* GaPS₂Se₂ in P1: PBEsol+D3 (remark: doubtful) directionally averaged hole effective mass (harmonic mean) 0.740 m₀
* C₁₁H₁₄O₃S₂ in P2₁: r2SCAN+rVV10 E_hull 166 meV/atom, cohesive energy 4.65 eV atom⁻¹, ρ_calc 1.47 g/cm³
* CdF₂ (110) (Fm3̄m)/Ca₂Nb₂O₇ (110) (Fd3̄m) interface: r2SCAN+rVV10 W_sep 1.08 J m⁻², smallest cross-interface atomic separation 2.07 Å, dipole-induced potential shift at the interface -0.0252 eV
* Cu₂CdSiS₄ in Pmn2₁: Boltzmann equation in r2SCAN fractional contribution of intermode tunnelling to κ_ph at T = 300 K from the phonon Boltzmann equation in r2SCAN 3.34 %, κ_L anisotropy (max/min) at 300 K from the r²SCAN phonon BTE 1.30, r2SCAN phonon thermal conductivity κ_ph in the direction of poorest heat conduction at 300 K 3.34 W/(m·K), mean phonon Γ/ω at 300 K (r2SCAN BTE) 2.96 %, orientation-averaged phonon thermal conductivity at 300 K from r²SCAN Boltzmann transport calculations 4.00 W/(m·K)
* CuAu₆Zn₅ in Cmmm: r²SCAN wavelength of the dip in R(λ) 500 nm, reflectivity at the bottom of the spectral dip 57 %
* La₂Zr₂O₇ (110) (Fd3̄m)/SrTiO₃ (110) (Pm3̄m) interface: r2SCAN+rVV10 W_sep 1.00 J m⁻², smallest cross-interface atomic separation 1.97 Å, dipole-induced potential shift at the interface -0.61 eV
* Fe₂CoIr₆ in P3̄1m: SevenNet-l3i5 (machine-learned potential) formation enthalpy 0.04 eV atom⁻¹
* SrIn₂Se₄ in Cccm, at 600 K: r2SCAN+rVV10 percentage ratio of third-order to harmonic forces under classical thermal sampling 27, percent of heat-carrying phonon scattering due to four-phonon processes 14, coherence contribution to lattice thermal conductivity in percent 16
* Pd₄Cu₃Sn in P4/mmm: r²SCAN per-atom electron population of the occupied Sn(5p) states 2.7, E_F-referenced center of mass of the occupied Sn 5p partial DOS -4.42 eV
* Sr4Zr3TiO12 in P21, (001) surface: r²SCAN surface energy γ 1.24 J m⁻²
* CsFeF₆ in R3̄m: GGA-PBEsol single-crystal elastic constant C44 2.79 GPa, isotropic Poisson ratio (VRH) 0.325, longitudinal sound speed in the polycrystalline material 2.360 km/s, transverse sound velocity v_t of the polycrystalline aggregate 1.203 km/s, θ_D from the mean sound velocity 155.0 K
* Ga₄BAs₅ in I4̄: HISS electron effective mass 0.29 m₀
* (011)-oriented scandium arsenate surface in Cmcm, terminated by 4 O, with As beneath, from the bulk band edges: HSE surface EA 4.24 eV
* Cd₄Te₃Se in P4̄3m, Te-on-Cd antisite: r2SCAN+rVV10 with HSE06 band edges zero-phonon line (ZPL) for electron capture at q = +1 1.05 eV, reorganization energy for electron capture by the q = +1 defect 0.53 eV, average phonon energy for electron capture in charge state +1 12 meV, S (Huang–Rhys, lower bound) for e⁻ capture at q = +1 42.8, configuration-coordinate crossing-point barrier for electron capture by the +1 charge state 0.13 eV, luminescence peak if a centre of charge +1 captures an electron radiatively 0.52 eV
* non-crystalline GaGeS (atomic ratio Ga:Ge:S = 11:8:81): a learned potential volumetric mass density 2.388 g/cm³, atomic density 36.46 atoms/nm³, average number of nearest neighbors per atom 2.42
* tungsten trioxide in P2₁/c: r²SCAN volume 13.3 Å3/atom; vs experiment: WO3 (P4/nmm): volume 13.83 Å³/atom (diffraction)
* La₅Pt₂Sb in I4/mcm: r²SCAN per-atom electron population of the occupied Sb(5s) states 1.5, E_F-referenced center of mass of the occupied Sb 5s partial DOS -9.46 eV, per-atom electron population of the occupied Sb(5p) states 3.7, E_F-referenced center of mass of the occupied Sb 5p partial DOS -2.70 eV
* Gd2MoO6 in C2/c: r2SCAN+U with the gap of HSE06, with independent particles film extinction coefficient at 365 nm 0.00, 365 nm refractive index (RI) of the film 2.38
* SnGeTe₂ in R3m, interstitial Te: r2SCAN+rVV10 with HSE06 band edges (remark: further charges may be stable) (-/0) level relative to the valence band maximum 0.01 eV, (-/0) level's depth below the conduction band minimum 0.27 eV, (2-/-) level relative to the valence band maximum 0.03 eV, (2-/-) level's depth below the conduction band minimum 0.25 eV
* Mn₀.₀₆₂Mg₀.₉₃₈Te in P6₃mc, random mixed crystal: r2SCAN+rVV10 mixing energy per atom (ΔE_mix) 1.4 meV/atom, alloy interaction parameter 0.048 eV per shared site, net spin magnetization 0.00 Bohr magnetons per atom, ρ_calc 3.84 g/cm³, unit-cell volume increase over the Vegard value 0.0 %
* CuAuTe₂ in C2/m: r2SCAN+rVV10 density of states at the Fermi energy including spin-orbit interaction 0.29 per eV per atom
* C12H8Br2N4Ni in P-1: r2SCAN+rVV10 mean Bader basin volume V_Bader of Ni 10.3 Å³, mean Bader basin volume V_Bader of C 10.6 Å³, mean Bader basin volume V_Bader of N 17.8 Å³, mean Bader basin volume V_Bader of H 5.9 Å³, mean Bader basin volume V_Bader of Br 32.9 Å³
* InGa₂AlO₆ in R3̄, at 5 GPa: r²SCAN (remark: without LO-TO splitting) highest Γ-point phonon frequency 725 cm^-1
* bismuth oxysulfide in Pnnm, CB electrons: HSE06+SOC maximum S²σ/τ at 300 K 3.0 ×10¹⁰ W/(m K² s), maximum S²σ/τ at 600 K 10 ×10¹⁰ W/(m K² s), maximum S²σ/τ at 900 K 21 ×10¹⁰ W/(m K² s)
* V₆Mo in R3̄: r²SCAN volume 13.6 Å3/atom
* ScMgCu₂ in Fm3̄m: r²SCAN L* value 73, a* value 15, b* 7, chroma (C*_ab) 16
* Ba₃MgTe₂O₉ in P3̄m1: r²SCAN per-atom electron population of the occupied O(2p) states 5.1, E_F-referenced center of mass of the occupied O 2p partial DOS -4.45 eV
* Ti2Al2N in R-3m: PET-OMat-S (machine-learned potential) volume 14.5 Å3/atom
* Sr₂MgIr₃Ga₄ in P4̄m2: r²SCAN hyperbolic bandwidth 0.00 eV, interband ε_2 averaged over 800–2500 nm 44
* Ba₅Ga₃ in I4/mcm: r²SCAN ħω_p 1.37 eV, root-mean-square Fermi velocity 1.64 ×10⁵ m/s, resistivity–mean free path product (ρλ) 50.0 ×10⁻¹⁶ Ω m², lowest plasma frequency ω_p 1.20 eV, max. plasma freq. 1.45 eV, electrical resistivity times electron mean free path (ρ·λ) for transport along the best axis 47.2 ×10⁻¹⁶ Ω m²
* AlAsS3 in C2/m: r2SCAN+rVV10 formation enthalpy -0.62 eV atom⁻¹
* Ti2Hf5C7 in R3m: PET-OMat-S+D3(BJ) (machine-learned potential) Hill shear modulus 36.34 GPa, E_Hill 101.0 GPa, single-crystal elastic constant C11 219.5 GPa, single-crystal elastic constant C12 170.6 GPa, single-crystal elastic constant C13 130.6 GPa, single-crystal elastic constant C33 146.3 GPa